First-principles data

Crystal  Symmetry  lab value  Theory  Result
La-Co-Ga compound LaCoGa  P2_1/c  -  r²SCAN  C44 28.3 GPa; C55 41.3 GPa; C66 34.7 GPa; C15 4.9 GPa; C25 -7.2 GPa; C35 0.6 GPa
B31 RhGe  -  volume 15.01 Å³/atom (diffraction)  revPBE+D3  volume 14.6 Å3/atom